[r2SCAN] FeCoRuAl (F-43m): total magnetic moment per atom = 1.18 μB/atom
[r2SCAN+rVV10] Sc3Te(112) slab (Cmcm): surface energy σ = 1.14 J/m2
[r2SCAN+rVV10] Ag2BrCl2Cs (P2_1/m): hole effective mass along the c axis = 1.2 m_e, b-axis hole mass m_h,b = 7.5 m_e
[r2SCAN with HSE06 band edges] GaAl3P4 (P-43m), Mg on Ga's site: acceptor level (0/-) above E_v = 0.12 eV, acceptor level (0/-) below E_c = 2.19 eV
[LDA] Nb (Fd-3m): theoretical energy band gap = 0.00 eV; vs expt.: Nb (phase not stated): band gap = 0 eV (a metal, no gap)
[r2SCAN + spin-orbit coupling] Ag2CuPSe4 (I-4) (remark: The undoped crystal's own electrons and holes change the coefficient by 10 μV/K or more up to 10¹⁸ per cm³ at 600 K and up to 10¹⁹ at 900 K, and the second set's often at heavier doping and lower temperature too. Those values, of which some even have their sign reversed, hang on the gap, and on giving electrons and holes the same relaxation time. r2SCAN usually makes a gap too narrow. HSE06 gives these bands a gap of 1.22 eV): S_undoped(600 K) with DOS scattering = -422 μV/K, S_undoped(900 K) with DOS scattering = -254 μV/K
[r2SCAN] Heusler Co2ScSn: stiffness coefficient c11 = 222 GPa, stiffness coefficient c12 = 78.7 GPa, stiffness coefficient c44 = 99.7 GPa
[r2SCAN+rVV10 with HSE06 band edges] Cu2MgSnTe4 (I-4), tellurium vacancy, in the growth limit that most favours this defect (remark: further charges may be stable): formation energy with the Fermi level at midgap = 1.71 eV
[r2SCAN] Au5Ba6Bi (Immm): zz component of the Bi electric-field-gradient tensor in its principal axis system = -5.42 ×10²¹ V/m², asymmetry parameter of the electric field gradient at Bi = 0.59, magnitude of e²qQ/h at the Bi site = 55.3 MHz, max. NQR freq. (Bi) = 8.96 MHz
[r2SCAN+U] Ba2MnNbO6 (I4/mmm): electron DOS effective mass = 2.1 m_e, conduction-band effective DOS at 300 K = 7.6e+19 cm^-3, energy distance to the next-lowest conduction band with the same spin orientation = 1.22 eV, m_h = 0.77 m_e, hole DOS effective mass = 1.9 m_e, effective density of states in the valence band at 300 K = 6.3e+19 cm^-3
[r2SCAN] O6SiTh2 (C2/c): cell volume per atom = 12.8 Å³/atom
[r2SCAN] Mg2Pd3Si (R-3m): real part of the dielectric function at 633 nm = -12, Im(ε) at 633 nm = 17
[r2SCAN+rVV10] CH7N7O4 (P-1): distance to the convex hull = 482 meV per atom, cohesive energy = 3.84 eV per atom, volumetric mass density = 1.78 g/cm^3
[r2SCAN with HSE06 band edges] Ag4HgGe2S7 (Cc), Ge on Hg's site (remark: further charges may be stable): zero-phonon energy for electron capture at a centre of charge +2 = 0.87 eV, lattice relaxation energy for electron capture by the +2 charge state = 0.60 eV, average phonon energy for electron capture in charge state +2 = 24 meV, S (Huang–Rhys, lower bound) for e⁻ capture at q = +2 = 24.6, classical barrier for nonradiative electron capture in the +2 charge state = 0.03 eV
[r2SCAN] AgAu2Zn2 (C2/m): ħω_p = 8.14 eV, RMS Fermi velocity = 13.5 ×10⁵ m/s, interconnect figure of merit ρλ = 10.3 ×10⁻¹⁶ Ω m², ω_p,min = 7.15 eV, maximum plasma frequency = 9.13 eV, ρ_0λ along the best axis = 8.47 ×10⁻¹⁶ Ω m²
[MS2] C15 Co2Zr: cell volume per atom = 13.2 Å³/atom; vs expt.: volume = 13.89 Å³/atom (diffraction)
[r2SCAN] O5Se2Sr (P-1): CBM effective mass = 3.60 m_e
[r2SCAN+rVV10] Ag5Br4F (R3m): electron DOS effective mass = 0.29 m_e, conduction-band effective DOS at 300 K = 3.9e+18 cm^-3, E_CB2 − E_CB1 = 1.34 eV, m_h = 1.9 m_e, hole DOS effective mass = 3.3 m_e, effective density of states in the valence band at 300 K = 1.5e+20 cm^-3
[HSE06] Ag3F8Te (C222): highest Ag on-site moment magnitude within atom-centered spheres = 0.52 Bohr magnetons, highest F on-site moment magnitude within atom-centered spheres = 0.14 Bohr magnetons
[r2SCAN+rVV10] a-SiO2–Al2O3–Na2O (87 mol% SiO2, 8.5 mol% Al2O3, 4.5 mol% Na2O) (remark: a learned potential made the glass; the cells have voids): minimum thermal conductivity at 300 K (Cahill-Pohl model) = 1.0 W/m·K, high-temperature k_min from the Cahill model = 1.2 W/m·K, compressional wave velocity = 5.59 km/s, transverse sound velocity = 3.36 km/s
[r2SCAN] C15 Co2Ti, arsenic atom occupying a titanium lattice site, 1/8 substitution: substitutional energy = -1.27 eV
[r2SCAN+rVV10] Cl2HgO2Pb2 (C2/m) (remark: doubtful: two programs disagree under rev-vdW-DF2): c lattice constant = 7.829 Å, minimum first-shell distance around Hg = 2.053 Å, distance from Hg to its farthest first-shell neighbor = 2.053 Å
[r2SCAN] Mn2N (P63/mmc), at 6 GPa: cell parameter a = 2.590 Å, c lattice constant = 8.724 Å, volumetric mass density = 8.120 g/cm^3, nearest-neighbor distance averaged over all atoms = 1.937 Å, minimum first-shell distance around N = 1.937 Å, distance from N to its farthest first-shell neighbor = 1.937 Å; vs expt.: Mn2N (phase not stated) at ambient pressure: density = 6.572 g/cm³ (X-ray density); Mn2N (ζ, hP3, P63/mmc) at ambient pressure: a = 2.83 Å
[r2SCAN] Hf0.75V0.25O2 (P2_1/c), random solid solution: mixing energy = 35.1 meV per atom, solid-solution interaction parameter W = 0.562 eV per shared site, spin magnetisation per atom = 0.08 μB/atom, volumetric mass density = 8.84 g/cm^3, excess volume relative to Vegard's law = 2.6 %